Calculated properties

1. Rb$_2$ZnP$_2$Se$_6$ (#2): r²SCAN+rVV10 volume per atom 29 A^3/atom
2. Mg$_3$AgAu$_2$ (#123): r2SCAN volume per atom 18 A^3/atom
3. Sc$_8$PtAg$_2$ (#12): r2SCAN volume per atom 22 A^3/atom
4. Tl$_4$P$_2$O$_7$ (thallous pyrophosphate) (#15): r2SCAN volume per atom 19 A^3/atom
5. Na$_2$Li$_2$NpO$_4$ (#12): r2SCAN volume per atom 13 A^3/atom
6. Na$_2$BeSe$_2$ (#72): r2SCAN volume per atom 21 A^3/atom
7. Ga$_2$AlBN$_4$ (#111), +0.75% (001) biaxial strain: PET-OMAD-S (machine-learned potential) volume per atom 10 A^3/atom
8. InVSe$_2$ (#187): PBEsol volume per atom 21 A^3/atom
9. Cu2MoO5 (C2/m): r²SCAN+U volume per atom 12 A^3/atom
10. Cd3Te2Se (Imm2): r²SCAN+rVV10 volume per atom 32 A^3/atom
11. VRuRhPt (#47): r²SCAN+SOC volume per atom 14 A^3/atom
12. Cs$_2$GeF$_2$Cl$_4$ (#139): SevenNet-l3i5 (machine-learned potential) volume per atom 30 A^3/atom
13. K3Ag3SbAs (R3m): SOGGA11 volume per atom 34 A^3/atom
14. Sr$_2$Nb$_2$O$_5$ (#123): r2SCAN volume per atom 14 A^3/atom
15. hexagonal hafnium diboride, under uniaxial strain of -1% in the [1$\bar{1}$00] direction: SOGGA volume per atom 10 A^3/atom; vs measured: unstrained HfB2 (P6/mmm): volume = 9.90 Å³/atom (diffraction)
16. Gd2Ir3Zn (R-3m): r2SCAN volume per atom 18 A^3/atom